Compound & Symmetry & System & Theory & Remark & Result & experiment \\
\hline
WOBr4 & I4 & at 300 K & r2SCAN+rVV10 & - & median heat-carrier speed in the least thermally conductive direction 0.96 km s⁻¹; median τ of heat-carrying phonons along the direction of lowest κ 10 ps & - \\
Rb2ZnH4 & Pnma & - & DFT-r2SCAN & - & atomic volume 18.4 Å^3/atom & - \\
monoclinic Sc$_2$TiN$_3$ & C2/m & - & DFT-r2SCAN & - & mass density 4.69 g/cm^3; energy relative to the most stable decomposition products 4 meV per atom; atomisation energy per atom 6.62 eV per atom; N(E$_F$) 0.24 per eV per atom & - \\
MgZn2O3 & I-4m2 & -0.75% biaxial strain in the (110) plane & DFT-PBEsol & - & ΔE vs. the undeformed cell 0.468 meV per atom; average in-plane normal stress (+ tensile, − compressive) -0.765 GPa & - \\
monoclinic InAl$_3$N$_3$P & Cm & - & WC & - & formation energy per atom -0.75 eV per atom & - \\
orthorhombic Ba$_3$Zn$_2$Sn$_7$ & Cmmm & - & DFT-r2SCAN & - & unscreened free-electron (Drude) plasma energy 3.35 eV; lowest principal unscreened plasma frequency 2.31 eV; ħω of the lowest plasmon 11.36 eV; localized surface plasmon resonance quality factor −ε$_1$/ε$_2$ at 633 nm 0.35; α$_s$ (opaque sample) 36 %; visible transmittance T$_{vis}$ at a film thickness of 10 nm 26 % & - \\
trigonal KCu$_3$Se$_2$ & P$\bar{3}$m1 & - & PET-OMAD-S (machine-learned potential) & - & lowest optical phonon frequency at Γ (imaginary shown as negative) 47.68 cm⁻¹ & - \\
tetragonal TaWRu$_4$Pt$_2$ & I4/mmm & - & SevenNet-l3i5 (machine-learned potential) & - & lowest optical phonon frequency at Γ (imaginary shown as negative) -80.65 cm⁻¹ & - \\
TlIn2NpCl6 & C2/m & - & r2SCAN+rVV10 & - & atomic volume 33.1 Å^3/atom & - \\
Bi2Se2S & R3m & - & r2SCAN and r2SCAN+rVV10 & - & max. EO coefficient r$_{ij}$ 3.97 pm/V; maximum electro-optic figure of merit n³r 134 pm/V; largest n³r divided by the dielectric constant along the field 9.70 pm/V & - \\
rhombohedral NaSr$_3$NbO$_6$ & R$\bar{3}$c & 600 K & DFT-r2SCAN & - & frequency ω at which the normalized cumulative κ$_L$ of 100 nm grains reaches 50% 65 cm⁻¹; frequency ω at which the normalized cumulative κ$_L$ of 100 nm grains reaches 90% 224 cm⁻¹ & - \\
orthorhombic Sr$_3$Sb$_4$S$_9$ & Pna2$_1$ & - & r2SCAN+rVV10 & - & C$_{44}$ 23.9 GPa; C$_{55}$ 32.7 GPa; C$_{66}$ 27.2 GPa & - \\
GaAsP (P content 50%)/Ge on Ge(110) & - & - & HSE06 + SOC & this method failed a lab check: barrier for electrons & CBO (second layer − the first layer) -0.182 eV & - \\
L21 Ni$_2$NbAl & - & - & DFT-r2SCAN & - & unscreened free-electron (Drude) plasma energy 3.89 eV; ħω of the lowest plasmon 16.30 eV; α$_s$ (opaque sample) 48 %; visible transmittance T$_{vis}$ at a film thickness of 10 nm 24 %; interband ε$_2$ averaged over 800–2500 nm 28 & - \\
tetragonal ordered AlAs$_{0.5}$P$_{0.5}$ & P$\bar{4}$m2 & vacancy on the phosphorus sublattice ($\mathrm{V_{P}}$) & DD-RSH-CAM & further charges may be stable & transition level (+3/+1) above E$_v$ 0.54 eV; transition level (+3/+1) below E$_c$ 1.57 eV; transition level (+1/−1) above E$_v$ 1.70 eV; transition level (+1/−1) below E$_c$ 0.42 eV & - \\
orthorhombic Ba$_2$YGaTe$_5$ & Cmc2$_1$ & - & r2SCAN+D4 & - & length of lattice vector a 4.472 angstrom; unit cell dimension b 20.263 angstrom; c lattice constant 14.198 angstrom & a = 4.441, b = 20.035, c = 14.053 Å (153 K, diffraction, on the paper's own axes) \\
orthorhombic ClF$_3$ & Pnma & - & r2SCAN + SOC & - & valence-band spin-splitting energy 0.00 meV; valence-band spin-splitting constant 0.00 eV Å; conduction-band spin splitting 0.00 meV; spin-splitting coefficient α$_{CB}$ 0.00 eV Å & - \\
rhombohedral CsTc(PO$_4$)$_2$ & R$\bar{3}$ & - & DFT-r2SCAN & - & magnitude of C$_Q$(Tc) 36.0 MHz; maximum technetium nuclear quadrupole resonance (NQR) frequency 6.00 MHz; V$_{zz}$ at the P nucleus -4.98 ×10²¹ V/m²; EFG asymmetry parameter η at the P site 0.00 & - \\
tetragonal Cs$_3$Au$_2$Br & P4/mmm & - & DFT-PBEsol & - & lowest optical phonon frequency at Γ (imaginary shown as negative) 29.30 cm⁻¹ & - \\
orthorhombic Sb$_2$S$_3$ & - & tin incorporated on the antimony sublattice ($\mathrm{Sn_{Sb}}$), 4c site at fractional coordinates (0.35, 0.25, 0.97), growth optimized for forming this defect & r2SCAN+rVV10 with HSE06 band edges & further charges may be stable & E$_f$(q = +1, E$_F$ = E$_{VBM}$) -0.05 eV; E$_f$(q = 0, E$_F$ = E$_{VBM}$) 0.69 eV; E$_f$(q = -1, E$_F$ = E$_{VBM}$) 1.24 eV & - \\
Eu3S4 & I-43d & - & B3LYP & - & calculated band gap 0.00 eV & optical gap = 1.7 eV (Th3P4 type, optical absorption edge) \\
orthorhombic CaEu$_4$F$_{10}$ & Immm & - & DFT-r2SCAN & - & formation energy per atom -4.11 eV per atom & - \\
tetragonal AgCo$_4$ & I4/m & +1.5% (001) biaxial strain & PBEsol+DMFT & - & largest paramagnetic-state d-shell local moment at long times 1.018 μB; maximum instantaneous local moment of a d shell 1.674 μB; quasiparticle mass renormalization 2.846 & - \\
monoclinic Cr$_3$NiP$_4$ & Pm & - & DFT-r2SCAN & - & shear modulus of elasticity 105 GPa; modulus of elasticity in tension 239 GPa; Poisson's ratio ν 0.14; mass density 5.55 g/cm^3; B 105 GPa; elastic anisotropy (universal index) 0.47 & - \\